RPBE predicts that Mn3Ta2O8 (I4_1/a) has an average volume per atom of 12.8 Å3/atom. In the lab, Mn3Ta2O8 (I41/a) shows a volume of 11.81 Å³/atom (100 K, diffraction).
r2SCAN predicts that Rh2HfIn (I4/mmm) has an average volume per atom of 16.6 Å3/atom.
r2SCAN predicts that BaSrHf3S8 (Cm) has an average volume per atom of 26.5 Å3/atom.
r2SCAN gives Pt9Sn2Ge (P4/mmm) an average volume per atom of 15.9 Å3/atom.
r2SCAN+rVV10 gives Cs3TiTe3 (C2/m) an average volume per atom of 44.6 Å3/atom.
r2SCAN predicts that cubic perovskite barium bismuthate has an average volume per atom of 16.7 Å3/atom. When BaBiO3 (C2/m) is measured, the volume is 16.51 Å³/atom (diffraction).
r2SCAN predicts that La6InSi2 (Immm) has an average volume per atom of 31.5 Å3/atom.
r2SCAN predicts that LaSc2Au3 (P4/mmm) has an average volume per atom of 21.5 Å3/atom.
SevenNet-l3i5 (machine-learned potential) predicts that InGa3PSb2As (Pmm2) has an average volume per atom of 27.2 Å3/atom.
PBEsol gives TaRhCoZn (F-43m) (+3.6% biaxial strain in the (110) plane) an average volume per atom of 13.9 Å3/atom.
r2SCAN gives NbFeGa5 (P4/mmm) an average volume per atom of 15.2 Å3/atom.
optB88-vdW gives AuAsS (Cm) an average volume per atom of 21.4 Å3/atom.
r2SCAN predicts that La4RuIr (C2/c) has an average volume per atom of 31.3 Å3/atom.
PBEsol predicts that MoWIr2Co4 (Cm) (2 + 2 superlattice) has an average volume per atom of 12.4 Å3/atom.
CHGNet 0.3.0 (machine-learned potential) predicts that Pb2UCoO6 (Fm-3m) has an average volume per atom of 14.3 Å3/atom.
r2SCAN predicts that Hf4Zr3N (I4/mmm) has an average volume per atom of 20.2 Å3/atom.
LDA predicts that Cs2RbTlCl4 (I4/mmm) has an average volume per atom of 34.8 Å3/atom.
r2SCAN gives Mg8Au (I4/mmm) an average volume per atom of 20.9 Å3/atom.
r2SCAN gives KZn(BH4)Cl2 (P2_1/m) an average volume per atom of 17.3 Å3/atom.
r2SCAN predicts that Sc4CoZn (F-43m) has an average volume per atom of 19.4 Å3/atom.
r2SCAN gives hexagonal iron germanide (P6/mmm) an average volume per atom of 14.7 Å3/atom. Experiment gives FeGe (P213) a volume of 12.89 Å³/atom (diffraction).
r2SCAN+rVV10 gives CrV2Te6 (C2/m) an average volume per atom of 26.0 Å3/atom.
r2SCAN predicts that CaZn2(O2)(PO4)2 (Pbcn) has an average volume per atom of 13.6 Å3/atom.
BLYP gives ScLaPt2Al2 (P-3m1) an average volume per atom of 21.4 Å3/atom.
r2SCAN gives Nb14FePt (P4/mmm) an average volume per atom of 17.4 Å3/atom.
r2SCAN+U predicts that CaTi2O4 (I4_1/a) has an average volume per atom of 12.6 Å3/atom. When CaTi2O4 (Cmcm) is measured, the volume is 10.87 Å³/atom (diffraction).
r2SCAN predicts that TiSn2TaO6 (Fm-3m) has an average volume per atom of 12.7 Å3/atom.
r2SCAN gives TlRe6Se8Cl3 (P-1) an average volume per atom of 24.1 Å3/atom.
r2SCAN predicts that V2Co (I4/mcm) has an average volume per atom of 12.4 Å3/atom.
OFR2 gives CaSe (calcium selenide) (P6_3/mmc) an average volume per atom of 25.7 Å3/atom.
r2SCAN gives Sc4SSe5 (C2/m) an average volume per atom of 23.9 Å3/atom.
r2SCAN+rVV10 gives Tl2CdGeS4 (I-42m) an average volume per atom of 24.4 Å3/atom.